Simulation summary

We ran r2SCAN+rVV10 on U3O8 (Cmcm) and found that its net magnetic moment μ is 0.00 μB per atom.

When Fe2Rh8Zn2SnPb3 (I4/mmm) (+1.6% uniaxial strain along [001], other dimensions held) is calculated with r2SCAN, the net magnetic moment μ is 0.52 μB per atom.

When BaYZn₃CoO₇ (Cmc2₁) is calculated with r2SCAN+U, the net magnetic moment μ is 0.00 μB per atom.

When Li₄AmSb₂ (R3̄m) is calculated with r2SCAN, the net magnetic moment μ is 1.00 μB per atom.

When Bi₂Te₃ (Pnma) is calculated with r2SCAN+rVV10, the net magnetic moment μ is 0.00 μB per atom.

When La₅Bi₂Sb₂ (Cmce) is calculated with r2SCAN+rVV10 (remark: the magnetic order is undecided), the net magnetic moment μ is 0.22 μB per atom.

We ran HSE06+D3 on LuBiPo3 (R3m) and found that its net magnetic moment μ is 0.00 μB per atom.

When EuCd2Sb2 (P-3m1) is calculated with r2SCAN+rVV10, the net magnetic moment μ is 1.40 μB per atom. Measurements on EuCd2Sb2 (P-3m1) find a saturation moment per atom of 1.39 μB (trigonal layered, CaAl2Si2 type, single crystal, 1.8 K, SQUID magnetization).

We ran MS-B86bl on PdNi5 (P-62m) and found that its net magnetic moment μ is 0.66 μB per atom.

When Bi₄GeSe₇ (P3̄m1) is calculated with rev-vdW-DF2, the net magnetic moment μ is 0.00 μB per atom.

We ran PBEsol on V₃GaN (Cmcm) and found that its net magnetic moment μ is 0.00 μB per atom.

When ordered PtSe₀.₂₅S₀.₇₅ (P4̄m2) is calculated with r2SCAN, the net magnetic moment μ is 0.00 μB per atom.

When Zr₂ON₂ (Fddd) is calculated with r2SCAN, the net magnetic moment μ is 0.00 μB per atom.

When Ta₂Mo₂O₁₁ (P1̄) is calculated with HSEsol, the net magnetic moment μ is 0.00 μB per atom.

We ran r2SCAN on Ce3S4 (I-43d) and found that its net magnetic moment μ is 0.57 μB per atom.

When the (010) surface of RuIrCo3 (Imm2) (3.5 Å film) is calculated with BEEF-vdW, the net magnetic moment μ is 1.14 μB per atom.

We ran PBEsol+SOC on a RuCoGa₂(110) slab (Fm3̄m) (film thickness 4.1 Å) and found that its net magnetic moment μ is 0.45 μB per atom.

When Fe6Ta4O19 (P-31m) is calculated with HSE06, the net magnetic moment μ is 0.00 μB per atom.

We ran HSE06 on Rb₃Ta(O₂)₄ (I4̄2m) and found that its net magnetic moment μ is 0.00 μB per atom.

We ran r2SCAN+rVV10 on NpSn₂S₄ (Cmmm) and found that its net magnetic moment μ is 0.00 μB per atom.

We ran r2SCAN on ZrCoSi (P4/nmm) and found that its net magnetic moment μ is 0.00 μB per atom.

When Sc₅Si₄ (Pnma) is calculated with r2SCAN, the net magnetic moment μ is 0.15 μB per atom.

We ran PBEsol on PdSbTe (P2₁3) and found that its net magnetic moment μ is 0.00 μB per atom.

When SrMnZnP (P4/nmm) is calculated with r2SCAN+rVV10, the net magnetic moment μ is 0.00 μB per atom.

When ZnTe (F-43m) is calculated with r2SCAN, the net magnetic moment μ is 0.00 μB per atom.

When BeCr₂Se₄ (Fd3̄m) is calculated with r2SCAN, the net magnetic moment μ is 0.00 μB per atom.

When MgFe₂Rh₃ (P4/mmm) is calculated with r2SCAN, the net magnetic moment μ is 1.53 μB per atom.

We ran r2SCAN+rVV10 on BaFeP (P4/nmm) and found that its net magnetic moment μ is 0.00 μB per atom.

We ran r2SCAN on Pa3Pu2O9 (I-4m2) and found that its net magnetic moment μ is 0.93 μB per atom.

When a PdCrO₄(100) slab (Cmmm) (film thickness 9.4 Å) is calculated with r2SCAN, the net magnetic moment μ is 0.22 μB per atom.

We ran r2SCAN on Sr₂LaZn₂ (P4/mbm) and found that its net magnetic moment μ is 0.00 μB per atom.

We ran r2SCAN on Zr4PdGa (P4/mcc) and found that its net magnetic moment μ is 0.00 μB per atom.